Computed values

| crystal | space group | system | method | remark | result | experimental value |
|---|---|---|---|---|---|---|
| Ge3O4 | P42/mbc | at a temperature of 600 K | r2SCAN | - | κ_L ∥ a (within one 100 nm grain) 2.6 W/m-K; lattice thermal conductivity along the b axis within a single 100 nm grain 2.6 W/m-K; grain-interior phonon thermal conductivity parallel to c at 100 nm grain size 5.0 W/m-K | - |
| ordered Rb0.2K0.8Br | Immm | - | r2SCAN+rVV10 | - | m_h* (∥ a) 3.1 m_e; b-axis hole mass m_h,b 3.2 m_e; hole effective mass along c 3.5 m_e | - |
| GdB6 | Pm-3m | - | r2SCAN | - | shear modulus G 103 GPa; Young's modulus 259 GPa; Poisson's ratio 0.26; crystal density 5.35 g/cm^3; B 179 GPa; universal anisotropy factor A_U 2.9 | Young's modulus = 209 GPa (polycrystal, 96.7% dense), density = 5.31 g/cm³ (nominal MB6, borothermal reduction, pycnometry), bulk modulus = 190 GPa (single crystal, 298 K, X-ray compression) |
| Mg2AgGa | P4/mmm | - | r2SCAN | - | free-carrier plasma frequency 8.21 eV; root mean square (RMS) electron velocity on the Fermi surface 12.8 ×10⁵ m/s; ρ·λ 9.79 ×10⁻¹⁶ Ω m²; plasma frequency along the direction where it is lowest 7.45 eV; ħω_p (max) 8.57 eV; ρ_0λ along the best axis 9.27 ×10⁻¹⁶ Ω m² | - |
| La2ScVS6 | P21/c | - | r2SCAN | - | vibrational contribution to the free energy at 50 K 36 meV atom⁻¹; vibrational contribution to the free energy at 100 K 33 meV atom⁻¹; vibrational contribution to the free energy at 200 K 17 meV atom⁻¹; vibrational contribution to the free energy at 298 K -10 meV atom⁻¹; vibrational contribution to the free energy at 600 K -133 meV atom⁻¹; vibrational contribution to the free energy at 1000 K -356 meV atom⁻¹ | - |
| Cd3Zn2Se2Te3 | R3m | - | r2SCAN | - | harmonic mean of the directional hole effective masses 0.292 m_e | - |
| Sc3SeS2 | Immm | (100) slab, film 3.7 angstroms in thickness | PBEsol | - | N(E) within ~0.2 eV of E_F 0.719 states/eV per atom | - |
| zinc-blende GaAs | F-43m | Cu on Ga's site next to N on As's site | HSE06 | shallow levels aren't counted | most positive stable net charge 0 e; lowest stable charge state -2 e | - |